Computed values

InHfPd2 [No. 123] was studied in r²SCAN, where its reflectivity at 450 nm equals 38 %, its reflectivity at 550 nm equals 50 %, its reflectivity at 633 nm equals 57 % and its reflectivity at 650 nm equals 57 %.
PbSnZn2S4 [R3m] was studied in mBEEF, where its density of electronic states g(E) within roughly 0.2 eV on either side of the Fermi level equals 0.038 states/eV per atom.
Within r²SCAN, melt-quenched amorphous aluminum silicon magnesium oxide (Si/(Al+Si+Mg) = 0.25, Mg/(Al+Si+Mg) = 0.18) (remark: a learned potential made the glass) is found to have a DC dielectric constant of 7.936.
Within r2SCAN+rVV10, Fm-3m DyH2(111) on P63/mmc Sc2O2S(0001) is found to have a shortest interfacial contact distance of 2.09 Å and a potential step due to the interface dipole of -0.12 eV.
tetragonal LaVO4 [I41/amd] (+1% uniaxial strain along [100]) was studied in HSE06+BSE (remark: doubtful), where its Eb (lowest direct exciton) equals 1.099 eV, its excitation energy of the lowest-lying bright excitonic state equals 3.939 eV and its n(589 nm) with excitonic effects equals 2.109.
Within r2SCAN+rVV10, a random substitutional alloy of Hg0.933Ru0.067S [No. 216] is found to have a volume of 25.1 Å³/atom.
Ni2In-type calcium hydride (starting from the P63/mmc structure) was studied in HSE, where its volume equals 11.2 Å³/atom. Measurements on CaH2 (Pnma) find a volume of 11.98 Å³/atom (diffraction).
Within r²SCAN, wilkmanite (trinickel tetraselenide) is found to have an average QTAIM atomic volume of Ni of 10.7 Å³ and an average QTAIM atomic volume of Se of 21.7 Å³.
Within HSE, a La-site vacancy (V(La)) in A-lanthana (remark: the host may rearrange around v_La(0); shallow levels aren't counted) is found to have a highest stable charge state q_max of 0 e.
Ir3Ni3Ti2 [No. 47] was studied in r²SCAN, where its logarithmic derivative of the magnetic moment with respect to volume equals 5.24 and its bulk modulus B equals 256 GPa.
Within r²SCAN, chalcopyrite zinc silicon arsenide (2 GPa) is found to have a static relative permittivity of 12.3.
Within r²SCAN, TiHfB3 [No. 63] is found to have a volume of 10.2 Å³/atom.
ZrCo3Ge2 [C2/m] was studied in r²SCAN, where its density of electronic states at εF equals 0.49 per eV per atom.
A random alloy of CuAlS0.5Se1.5 [I-42d] was studied in r²SCAN, where its E_f equals -0.80 eV per atom.
Within r2SCAN+rVV10, SnP2Se6 [No. 146] is found to have a phonon free energy at 50 K of 34 meV/atom, a phonon free energy at 100 K of 28 meV/atom, a phonon free energy at 298 K of -26 meV/atom, a phonon free energy at 600 K of -166 meV/atom and a phonon free energy at 1000 K of -411 meV/atom.
Within HSE, Lu3MgO [No. 47] is found to have an incompressibility of 67 GPa.
Within r²SCAN, AlInMg2Dy2La2 [No. 115] (remark: 4f levels left out) is found to have a calculated E_gap of 0.00 eV.
Within r2SCAN+U, Cu2Sr3O4F2 [No. 139] is found to have a magnetic moment per atom of 0.00 μB/atom.
Within GGA-PBEsol, Cs2PdS2 [Immm] (remark: doubtful) is found to have an effective mass of electrons of 1.11 m_e.
Within r²SCAN, N incorporated on the O sublattice complexed with Zn incorporated on the Ga sublattice (N(O)–Zn(Ga)) in β-gallium(III) oxide [No. 12] is found to have an association energy (positive = bound) for N(O) (q = +4) + Zn(Ga) (q = -1) → (N(O)-Zn(Ga)) (q = +3) of 1.87 eV, an association energy (positive = bound) for N(O) (q = +2) + Zn(Ga) (q = 0) → (N(O)-Zn(Ga)) (q = +2) of 1.26 eV, an association energy (positive = bound) for N(O) (q = +1) + Zn(Ga) (q = -1) → (N(O)-Zn(Ga)) (q = 0) of 0.53 eV, an association energy (positive = bound) for N(O) (q = 0) + Zn(Ga) (q = -1) → (N(O)-Zn(Ga)) (q = -1) of -0.06 eV and an association energy (positive = bound) for N(O) (q = -1) + Zn(Ga) (q = -1) → (N(O)-Zn(Ga)) (q = -2) of -0.72 eV.
Within r2SCAN + SOC, cadmium sulfite-II is found to have a spin splitting of the valence band of 0.00 meV, a valence-band spin-splitting coefficient α of 0.00 eV Å, a CB spin splitting of 0.00 meV and a conduction-band spin-splitting coefficient α of 0.00 eV Å.
kotoite-type cadmium orthoborate (600 K) was studied in r²SCAN, where its size of cubic forces relative to harmonic forces in per cent for classical thermal motion equals 21, its % of heat-carrying phonon scattering from 4ph processes equals 15 and its percentage contribution of tunneling to thermal conductivity equals 24.
AlGa6Ag3 [No. 164] was studied in r²SCAN, where its per-atom electron population of the occupied Ag(4d) states equals 9.7, its EF-referenced center of mass of the occupied Ag 4d partial DOS equals -5.48 eV, its per-atom electron population of the occupied Ga(4s) states equals 1.2, its EF-referenced center of mass of the occupied Ga 4s partial DOS equals -5.87 eV, its per-atom electron population of the occupied Ga(4p) states equals 2.1 and its EF-referenced center of mass of the occupied Ga 4p partial DOS equals -4.13 eV.
Within r²SCAN, ZrLa2S5 [No. 62] is found to have a strongest IR peak position of 193 cm⁻¹, an integrated molar absorption coefficient of the strongest IR band of 726 km/mol, a total IR intensity of 4784 km/mol and a highest polar longitudinal optical phonon frequency of 342 cm⁻¹.